Calculated properties

Formula; Symmetry; System; Theory; Remark; Result; experimental value
WCo₅; Cmmm, orthorhombic; -; v2-sregTM; -; "DOS within ~0.2 eV of E_F 1.025 states/eV per atom; spin polarisation of the electronic states near the Fermi level -39.70 %; max. atomic spin moment m_s 1.307 μB"; -
Ir₂Rh₂Cu; Cm, monoclinic; 5 GPa; DFT (LDA); -; DOS within ~0.2 eV of E_F 0.925 states/eV per atom; -
VTiWSi₆; P2, monoclinic; with the lattice vectors of ZrTiWSi₆; SCAN; -; DOS within ~0.2 eV of E_F 0.399 states/eV per atom; -
VMn₂Ge; P4/mmm, tetragonal; -1.2% isotropic strain within the (100) plane; OFR2; -; "DOS within ~0.2 eV of E_F 0.510 states/eV per atom; average Fermi velocity 2.620 10⁵ m/s; spin polarisation of the electronic states near the Fermi level -90.89 %; max. atomic spin moment m_s 0.788 μB; ΔE vs. the undeformed cell 5.517 meV per atom; average in-plane stress (tensile positive) -5.684 GPa"; -
CoCuAl; I4mm, tetragonal; -1.5% strain applied along the [100] axis; DFT-r2SCAN; -; "DOS within ~0.2 eV of E_F 0.441 states/eV per atom; average Fermi velocity 4.298 10⁵ m/s"; -
B20-type manganese monogermanide; -; +3% strain applied along the [001] axis; HSE12s; -; "DOS within ~0.2 eV of E_F 0.498 states/eV per atom; spin polarisation of the electronic states near the Fermi level -39.25 %; max. atomic spin moment m_s 3.644 μB"; unstrained MnGe (B20, P213): ordered moment 1.81 μB (for Mn, neutron powder diffraction)
GeSbTe₃; P2₁/m, monoclinic; 2D slab, 2-layer stack; DFT-r2SCAN; doubtful; DOS within ~0.2 eV of E_F 0.513 states/eV per atom; -
Au₄InSn₂Sb; I4/mmm, tetragonal; -; WC; -; DOS within ~0.2 eV of E_F 0.422 states/eV per atom; -
L12 FePt₃; -; +1.6% biaxial strain parallel to (001), zero out-of-plane strain; DFT-PBEsol; not the ground state; "DOS within ~0.2 eV of E_F 1.167 states/eV per atom; average Fermi velocity 3.025 10⁵ m/s; spin polarisation of the electronic states near the Fermi level -41.42 %; max. atomic spin moment m_s 3.317 μB; ΔE vs. the undeformed cell 12.30 meV per atom; average in-plane stress (tensile positive) 8.240 GPa"; unstrained FePt3 (Pm-3m): ordered moment 3.3 μB (for Fe)
TaWGeSi₃; P4mm, tetragonal; -0.8% isotropic strain within the (100) plane; r²SCAN+SOC; -; DOS within ~0.2 eV of E_F 0.208 states/eV per atom; -
tungsten carbide; P4/nmm, tetragonal; -; DFT (LDA); -; "DOS within ~0.2 eV of E_F 0.487 states/eV per atom; average Fermi velocity 7.021 10⁵ m/s"; -
Au₂Sb₃; P6₃/mmc, hexagonal; with the lattice vectors of Au₂Bi₃; DFT-r2SCAN; -; DOS within ~0.2 eV of E_F 0.514 states/eV per atom; -
AuInSe₂; R3̄m, rhombohedral; -; DFT-PBEsol; -; DOS within ~0.2 eV of E_F 0.109 states/eV per atom; -
Pd₄Sn; Cmmm, orthorhombic; -; DFT-PBEsol; -; "DOS within ~0.2 eV of E_F 0.517 states/eV per atom; G_H 43.14 GPa; Young's modulus E in the Hill approximation 118.6 GPa; Poisson's ratio ν_H in the Hill approximation 0.374; polycrystalline longitudinal elastic wave velocity v_l 4.494 km s⁻¹; transverse sound velocity v_t of the polycrystalline aggregate 2.015 km s⁻¹"; -
ZnIn₅; Cmmm, orthorhombic; -; DFT-PBEsol; -; DOS within ~0.2 eV of E_F 0.433 states/eV per atom; -
PdIn3; Pmmn; -; DFT-PBEsol; doubtful: the k-mesh, or the interpolation on it, may be too coarse; DOS within ~0.2 eV of E_F 0.403 states/eV per atom; -